[DFT-r2SCAN] ClGdMoO₄ [C2/m, #12], (100) face, terminated by O over Cl and Mo, from the bulk band edges: surface electron affinity χ = 6.0 eV
[DFT-r2SCAN] Ta4Mn5CoAl2 [Amm2], (120) surface: surface energy γ = 2.5 J m⁻²
[r2SCAN shifted to the HSE06 gap] O₈P₂SiSr [C2/m, #12]: refractive index along the a axis at 589 nm = 1.63, b-axis refractive index at 589 nm = 1.63, index of refraction at 589 nm for light polarized perpendicular to the ab-plane = 1.66
[DFT-r2SCAN] Au₃Ba₃In₈ [C2/m, #12]: average Bader charge of Ba = 1.20 e, average Bader charge of Au = -1.10 e, average Bader charge of In = -0.04 e
[DFT-HSE06] SrPt3B [P4mm]: ΔE_f = -0.7 eV/atom
[DFT-HSE06] Zn₂(BO₃)(OH)·H₂O [P1, #1]: calculated band gap E_g = 5.2 eV
[DFT-r2SCAN] YAu6Al [C2/m]: CIELAB lightness L* = 85, redness (a*) = -1, b* coordinate in CIELAB colour space = 7, C* = 7
[DFT-r2SCAN] SRO [R3̄c, #167]: calculated band gap E_g = 0.0 eV [measured: SrRuO3 (Pnma): band gap = 0 eV (a metal, no gap)]
[DFT-r2SCAN] Pd₄Y₃Zn₇ [C2/m, #12]: bare Drude plasma energy = 4.07 eV, smallest principal Drude plasma energy ħω_p = 3.44 eV, ħω of the lowest plasmon = 12.67 eV, −ε_1/ε_2 at 633 nm = 0.74, percentage of solar radiation absorbed by an opaque slab = 32 %, visible transmittance T_vis at a film thickness of 10 nm = 31 %
[DFT-PBEsol] IrLiSiZr [F4̄3m, #216]: C44 = 102.1 GPa, Poisson's ratio (Voigt–Reuss–Hill average) = 0.299, longitudinal sound speed in the polycrystalline material = 5.535 km/s, S-wave velocity of the polycrystalline material = 2.961 km/s, Debye temperature (elastic) = 403.4 K
[DFT-HSE06] Mn₂O₆SnTi [R3, #146]: calculated band gap E_g = 3.1 eV
[r2SCAN+U] AlGaMnO₄ [Cmcm, #63]: separation of the two highest valence bands in the VBM spin channel = 0.30 eV
[r2SCAN+U] Cr₂InO₆V [R3, #146], T = 300 K: median heat-carrier MFP = 100 nm, median v_g of heat-carrying phonons = 3.8 km/s, median phonon scattering time for heat-carrying modes = 20 ps
[r2SCAN+rVV10] As₂GeSr [I4̄2d, #122]: magnitude of the Ge quadrupole coupling constant = 28.0 MHz, highest NQR transition frequency for Ge = 4.67 MHz, As-site V_zz = 17.2 ×10²¹ V/m², As quadrupolar asymmetry parameter η_Q = 0.97, magnitude of the As quadrupole coupling constant = 129 MHz, highest NQR transition frequency for As = 74.0 MHz
[r2SCAN+D3(BJ)] Ga₃Mg₅Sr₂ [Amm2, #38] (remark: doubtful: it includes the strain energy of another functional's geometry): ΔE_f = -0.3 eV/atom
[DFT-r2SCAN] Gd3ScO6 [R-3]: modulus of rigidity (G) = 61.6 GPa, Young's modulus (Y) = 162 GPa, Poisson's ratio σ = 0.32, mass density = 6.93 g cm⁻³, bulk modulus under hydrostatic loading = 149 GPa, universal anisotropy index A^U = 0.31